Calculated properties

Crystal & Symmetry & Case & Theory & Volume per atom [Å³/atom] & observed \\
\hline
Na2 O3 Pd1 & No. 12 & - & r2SCAN+D3(BJ)-ATM & 10.9 & - \\
cinnabar-type HgO & - & (11$\bar{2}$0) biaxial strain, ε = +4.5% & SevenNet-0+D3(BJ) (machine-learned potential) & 17.7 & unstrained HgO (Imm2): volume = 16.13 Å³/atom (diffraction) \\
Ba5In4Te4S7 & Imm2 & - & r2SCAN+D3 & 31.7 & volume = 31.43 Å³/atom (293 K, diffraction) \\
Ni1 O4 Sr3 & No. 12 & - & r2SCAN+U & 14.9 & - \\
Ag2 S1 Se3 Sn1 Zn1 & No. 8 & - & r2SCAN meta-GGA & 25.4 & - \\
Dy2 O6 S1 & No. 15 & - & r2SCAN meta-GGA & 11.7 & - \\
Au1 Ba2 O4 Tl1 & No. 123 & - & MACE-MPA-0 (machine-learned potential) & 20.4 & - \\
P1 S3 Tl3 & No. 160 & - & DFT-LDA & 23.5 & - \\
La3AsTe2 & C2/m & - & r2SCAN+rVV10 & 32.3 & - \\
Al1 Ga1 N1 P1 & No. 1 & +2.25% axial strain in the [100] direction & DFT-LDA & 15.1 & - \\
Sc2Zr & C2/c & - & r2SCAN meta-GGA & 24.2 & - \\
Cs1 S2 V1 & No. 15 & -3% axial strain in the [010] direction & DFT (PBEsol) & 28.4 & - \\
Au7 Cu1 & No. 225 & - & MACE-MPA-0 (machine-learned potential) & 17.5 & - \\
O4 Sb1 Tl1 & No. 15 & - & r2SCAN meta-GGA & 13.4 & - \\
TaPt8 & I4/mmm & - & r2SCAN meta-GGA & 15.4 & - \\
S1 Se1 Zr1 & No. 156 & - & r2SCAN+rVV10 & 24.2 & - \\
Ti2Ni9As & P4/mmm & - & r2SCAN meta-GGA & 11.3 & - \\
Nb2 Pt1 & No. 136 & - & r2SCAN meta-GGA & 17.0 & - \\
Sb1 Sc5 Te4 & No. 87 & - & r2SCAN+rVV10 & 25.2 & - \\
Cu2 Eu1 F8 Na1 & No. 97 & - & r2SCAN+U & 12.5 & - \\
In3Ga2AsSb4 & R3m & - & r2SCAN meta-GGA & 31.3 & - \\
Mn1 O4 S1 & No. 31 & - & r2SCAN+U & 11.6 & Mn1 O4 S1 (Cmcm): volume = 12.09 Å³/atom (diffraction) \\
K4Pu2Br9 & P-3c1 & - & r2SCAN+U & 39.3 & - \\
K1 Se2 Sm1 & No. 166 & -2% axial strain in the [11$\bar{2}$0] direction & PET-OMat-S (machine-learned potential) & 30.5 & - \\